DFT results

Ba8CuAu3 in R-3m was studied in r²SCAN+rVV10, where its area-normalized exfoliation energy equals 29.7 meV/Å^2, its exfoliation energy per atom equals 190 meV per atom, its N(E$_F$) of the monolayer equals 0.59 per eV per atom, its monolayer work function equals 2.63 eV and its vertical distance between the top and bottom atoms of a layer equals 3.43 Å.
Ca5Ge3O11 in P-1 was studied in r²SCAN shifted to the HSE06 gap, where its static refractive index n(0) equals 1.75, its electronic dielectric constant equals 3.05, its RI at 589 nm equals 1.77, its optical anisotropy Δn in the long-wavelength limit equals 0.023, its birefringence at 589 nm equals 0.024 and its Abbe's number equals 49.
Within r²SCAN+rVV10, ScB$_2$ (0001) [P6/mmm] on top of InSe (0001) [P$\bar{6}$m2] is found to have a shortest film–substrate distance of 2.54 Å and an interfacial dipole of -1.07 eV.
Sr2ZnO3 in Immm was studied in vdW-DF-cx, where its lowest zone-center optical phonon frequency (negative if imaginary) equals -59.35 cm-1.
C$_{11}$H$_{20}$PPd in #2 was studied in r²SCAN+rVV10, where its E$_{hull}$ equals 128 meV per atom, its cohesive energy equals 4.33 eV/atom and its theoretical density equals 1.73 g/cm^3.
Within r²SCAN+rVV10, Br$_6$Cs$_4$Sn in #167 is found to have a B/G ratio of 1.81, a P-wave velocity V$_P$ of 2.48 km/s, a transverse acoustic velocity of 1.40 km/s, a Debye velocity of 1.55 km/s, a θ$_{Debye}$ of 134 K and a minimum lattice thermal conductivity of 0.24 W m⁻¹ K⁻¹.
Within r2SCAN meta-GGA, Ba$_2$Nb$_3$O$_{10}$Tl in #123 is found to have a calculated VBM–CBM gap of 1.93 eV.
Fe$_4$VZr$_3$ in #123 was studied in r2SCAN meta-GGA, where its shortest V–Fe distance equals 2.61 Å and its shortest Zr–Fe distance equals 2.74 Å.
Within MACE-MPA-0 (machine-learned potential), delafossite CuLaO$_2$ in #166 (remark: without LO-TO splitting) is found to have a highest-frequency Γ mode without LO–TO splitting of 618 cm-1. As measured, it has a highest zone-centre phonon of 652 cm⁻¹ (3-layer polytype, powder, Raman).
AuBiO$_2$ in #12 was studied in r2SCAN meta-GGA, where its shear elastic modulus equals 17.3 GPa, its Young modulus equals 47.2 GPa, its Poisson's ratio (μ) equals 0.37, its theoretical density equals 10 g/cm^3, its bulk modulus B equals 55.4 GPa and its elastic anisotropy index Aᵁ equals 5.7.
Ag$_4$Ba$_2$InZn$_3$ in #115 was studied in r2SCAN meta-GGA, where its enthalpy of formation equals -0.23 eV/atom.
Within r²SCAN+U+rVV10, AuF$_6$Ti in #2 is found to have a V$_{zz}$ at the Ti nucleus of -7.71 ×10²¹ V/m², a Ti-site field-gradient asymmetry parameter of 0.05, a Ti quadrupolar coupling magnitude of 46.0 MHz and a highest-frequency Ti NQR line of 9.86 MHz.
A Zn-on-Al antisite in AlCuS$_4$Zn$_2$ in #121 was studied in r²SCAN with HSE06 band edges (remark: further charges may be stable), where its (-/0) CTL above the VBM equals 0.55 eV and its (-/0) CTL below the CBM equals 2.54 eV.
Ba2Pt2Ga in C2/c was studied in r2SCAN meta-GGA, where its enthalpy of formation equals -0.84 eV/atom.
The (0001) face of scandium sesquitelluride in #167 was studied in r2SCAN meta-GGA, where its surface ionization energy equals 5.83 eV.
Mo$_2$NaO$_8$V in #12 was studied in HSE06 hybrid DFT, where its calculated E$_g$^dir equals 2.55 eV.